Computed values

Compound & Space group & Case & Theory & Result & observed \\
\hline
Y₃MgRhIr₂In₂ & Amm2 & - & r2SCAN meta-GGA & convex hull distance ΔE_hull 13 meV/atom; cohesive energy of the solid 5.06 eV per atom; D(EF) 0.62 per eV per atom; band value of the electronic specific heat coefficient 13.05 mJ/(mol K²); calculated density 8.87 g/cm^3; formation energy with SOC -0.766 eV per atom & - \\
co-substituted Cu₅Sn₄ (Pt on 7/15 Cu sites, Al on 1/12 Sn sites) & - & - & r2SCAN meta-GGA & ΔV/V on formation from the elements -6.26 %; ΔHf -0.3804 eV/atom; energy relative to the lowest-energy decomposition products 0.0428 eV/atom & - \\
BaCaRu2O8 & R-3 & - & r2SCAN meta-GGA & molar heat capacity at constant volume at 50 K 71 J/(mol K); molar heat capacity at constant volume at 100 K 138 J/(mol K); molar heat capacity at constant volume at 200 K 204 J/(mol K); molar heat capacity at constant volume at 298 K 236 J/(mol K); molar heat capacity at constant volume at 600 K 277 J/(mol K); molar heat capacity at constant volume at 1000 K 290 J/(mol K) & - \\
Cr₆InP & Pm3̄ & on the lattice of Cr6AlP & PBEsol+DMFT & electronic specific heat coefficient Cel/T 17.112 mJ/(mol K²) & - \\
Pb & P6₃/mmc & spin-orbit: if heavy & Eliashberg theory (on r2SCAN's linear response, with PBEsol's spin-orbit correction) & isotropic Eliashberg Tc 9.3 K; anisotropic Eliashberg Tc (r2SCAN, with any spin-orbit correction) 9.5 K; electron-phonon interaction constant λ 3.02; r2SCAN logarithmically averaged phonon energy ħω_log, with the spin-orbit coupling correction if any 3.7 meV; linear specific heat coefficient γel (r2SCAN, incl. any SOC correction) 5.36 mJ/(mol K²); intrinsic London penetration depth from r²SCAN, with any correction for spin-orbit coupling 52 nm & Pb (Fm-3m): superconducting temperature 7.18 K (bulk), electron–phonon coupling constant 1.55 (approximate); Pb (fcc, Fm-3m): Sommerfeld coefficient 3.14 mJ/(mol K²) \\
Ta5CrMn4 & P4/mmm & - & r2SCAN meta-GGA & convex hull distance ΔE_hull 17 meV/atom; cohesive energy of the solid 5.71 eV per atom; D(EF) 0.32 per eV per atom; band value of the electronic specific heat coefficient 7.6 mJ/(mol K²); calculated density 13.7 g/cm^3; formation energy with SOC -0.104 eV per atom & - \\
crystalline NiGa & - & - & r2SCAN meta-GGA & ΔV/V on formation from the elements -19.8 %; ΔHf -69.6 kJ/mol; energy relative to the lowest-energy decomposition products 7.6 kJ/mol; Young's modulus 140 GPa; B0 176 GPa; shear modulus of elasticity 51 GPa & - \\
NaPdTl₂F₆ & I4/mmm & - & PBEsol+DMFT & electronic specific heat coefficient Cel/T 8.09 mJ/(mol K²) & - \\
Ti₃CoIr₂ & Cmmm & - & r2SCAN meta-GGA & convex hull distance ΔE_hull 19 meV/atom; cohesive energy of the solid 6.29 eV per atom; D(EF) 0.41 per eV per atom; band value of the electronic specific heat coefficient 5.88 mJ/(mol K²); calculated density 11.28 g/cm^3; formation energy with SOC -0.786 eV per atom & - \\
NaAg₂BiO₄ & P4/nmm & - & r2SCAN meta-GGA & convex hull distance ΔE_hull 46 meV/atom; cohesive energy of the solid 3.37 eV per atom; D(EF) 0.24 per eV per atom; band value of the electronic specific heat coefficient 4.48 mJ/(mol K²); calculated density 6.90 g/cm^3; formation energy with SOC -0.771 eV per atom & - \\
Cr₃Ir & Pm3̄n & - & r2SCAN meta-GGA & molar heat capacity at constant volume at 50 K 18.8 J/(mol K); molar heat capacity at constant volume at 100 K 54.4 J/(mol K); molar heat capacity at constant volume at 200 K 84.0 J/(mol K); molar heat capacity at constant volume at 298 K 92.0 J/(mol K); molar heat capacity at constant volume at 600 K 97.6 J/(mol K); molar heat capacity at constant volume at 1000 K 99.2 J/(mol K) & - \\
LaPd₂Ag & R3̄m & - & r2SCAN meta-GGA & convex hull distance ΔE_hull 74 meV/atom; cohesive energy of the solid 4.32 eV per atom; D(EF) 0.43 per eV per atom; band value of the electronic specific heat coefficient 4.00 mJ/(mol K²); calculated density 8.92 g/cm^3 & - \\
PtCuAgIn & F4̄3m & - & r2SCAN meta-GGA & convex hull distance ΔE_hull 116 meV/atom; cohesive energy of the solid 3.91 eV per atom; D(EF) 0.31 per eV per atom; band value of the electronic specific heat coefficient 2.88 mJ/(mol K²); calculated density 12.41 g/cm^3; formation energy with SOC -0.179 eV per atom & - \\
HfTiZn₃ & Cmcm & - & r2SCAN meta-GGA & convex hull distance ΔE_hull 52 meV/atom; cohesive energy of the solid 3.32 eV per atom; D(EF) 0.63 per eV per atom; band value of the electronic specific heat coefficient 7.45 mJ/(mol K²); calculated density 8.65 g/cm^3; formation energy with SOC -0.226 eV per atom & - \\
YbPb2P2 & R-3m & - & r2SCAN+rVV10 & convex hull distance ΔE_hull 0.0 meV/atom; cohesive energy of the solid 3.76 eV per atom; D(EF) 0.14 per eV per atom; band value of the electronic specific heat coefficient 1.70 mJ/(mol K²); calculated density 8.20 g/cm^3; formation energy with SOC -0.605 eV per atom & - \\
clinopyroxene CaMnSi₂O₆ & - & - & r2SCAN+U & V(300 K) 11.72 Å^3/atom; density ρ at T = 300 K 3.50 g/cm^3; static bulk modulus 101 GPa; bulk modulus at 0 K 96 GPa; bulk modulus at 300 K 93 GPa; heat capacity at constant pressure (T = 300 K) 173 J/(mol K) & volume 11.65 Å³/atom (diffraction), density 3.52 g/cm³ (johannsenite), bulk modulus 97.3 GPa (single crystal, high-pressure single-crystal X-ray diffraction) \\